Calculated properties

[r2SCAN] Ni3PdO (space group Pm-3m): ΔE_hull = 259 meV per atom, cohesive energy Ec = 4.39 eV/atom, density of states at the Fermi level = 0.73 per eV per atom, bare electronic specific heat coefficient γ = 8.60 mJ/(mol K²), density = 8.94 g/cm³
[r2SCAN, harmonic, at constant volume] Nb2Se (space group C2/m): harmonic heat capacity CV at 298 K (r2SCAN) = 70.5 J/(mol K)
[r2SCAN] GdPt2AlSi (space group P4/nmm): ΔE_hull = 0.0 meV per atom, cohesive energy Ec = 5.92 eV/atom, density of states at the Fermi level = 0.54 per eV per atom, bare electronic specific heat coefficient γ = 6.30 mJ/(mol K²), density = 11.2 g/cm³, spin-orbit-corrected formation energy per atom = -1.187 eV/atom
[PBEsol+DMFT] Ta2NbZrGe2 (space group P4mm): coefficient of the T-linear term in the electronic heat capacity = 6.996 mJ/(mol K²)
[r2SCAN+rVV10, harmonic, at constant volume] SnPb31Se32 (space group Pm-3m): harmonic heat capacity CV at 298 K (r2SCAN) = 1574 J/(mol K)
[r2SCAN] Sn6MgSr2 (space group P-3m1): ΔE_hull = 54 meV per atom, cohesive energy Ec = 3.15 eV/atom, density of states at the Fermi level = 0.41 per eV per atom, bare electronic specific heat coefficient γ = 8.73 mJ/(mol K²), density = 5.81 g/cm³, spin-orbit-corrected formation energy per atom = -0.392 eV/atom
[PBEsol+DMFT] hexagonal FeGe (space group P6/mmm), +0.8% uniaxial strain along [11-20]: coefficient of the T-linear term in the electronic heat capacity = 40.08 mJ/(mol K²) [experiment: FeGe (P213): Sommerfeld coefficient 10.6 mJ/(mol K²) (at low temperatures, from the heat capacity, on single crystals)]
[r2SCAN] CuNbSi2 (space group P4/nmm): ΔE_hull = 0.0 meV per atom, cohesive energy Ec = 5.37 eV/atom, density of states at the Fermi level = 0.15 per eV per atom, bare electronic specific heat coefficient γ = 1.44 mJ/(mol K²), density = 6.32 g/cm³
[PBEsol+DMFT] AlCu3S4 (space group I-42m), +0.75% axial strain in the [001] direction: coefficient of the T-linear term in the electronic heat capacity = 15.264 mJ/(mol K²)
[PBEsol+DMFT] NbZrGe2As2 (space group P4mm): coefficient of the T-linear term in the electronic heat capacity = 3.786 mJ/(mol K²)
[r2SCAN+U] MnCa4O5 (space group I4/m): Cv(50 K) = 22 J/(mol K), Cv(100 K) = 87 J/(mol K), Cv(200 K) = 175 J/(mol K), Cv(298 K) = 210 J/(mol K), Cv(600 K) = 239 J/(mol K), Cv(1000 K) = 245 J/(mol K)
[self-consistent phonons (a learned potential corrected by r2SCAN+rVV10, on DFT's structure as the potential relaxed it when warm)] NO2F (space group Cmcm), temperature: 77: vibrational entropy at 77 K by SCPH in a potential corrected to r2SCAN = 30.0 J/(mol K), SCPH stabilisation temperature with a machine-learned force field corrected to the r2SCAN level = 0.0 K
[PBEsol+DMFT] PdIrHfSc (space group F-43m): coefficient of the T-linear term in the electronic heat capacity = 5.468 mJ/(mol K²)
[r2SCAN] Sn2Ga2In5 (space group C2/m): cohesive energy Ec = 2.63 eV/atom, density of states at the Fermi level = 0.34 per eV per atom, bare electronic specific heat coefficient γ = 7.11 mJ/(mol K²), density = 6.72 g/cm³, spin-orbit-corrected formation energy per atom = 0.060 eV/atom
[r2SCAN] GaAuAg2La4 (space group R-3m): ΔE_hull = 25 meV per atom, cohesive energy Ec = 3.97 eV/atom, density of states at the Fermi level = 0.80 per eV per atom, bare electronic specific heat coefficient γ = 15.12 mJ/(mol K²), density = 7.90 g/cm³, spin-orbit-corrected formation energy per atom = -0.516 eV/atom
[r2SCAN+rVV10] Cr4ZnCuTe8 (space group F-43m): ΔE_hull = 1 meV per atom, cohesive energy Ec = 3.35 eV/atom, density of states at the Fermi level = 0.24 per eV per atom, bare electronic specific heat coefficient γ = 8.0 mJ/(mol K²), density = 6.35 g/cm³, spin-orbit-corrected formation energy per atom = -0.431 eV/atom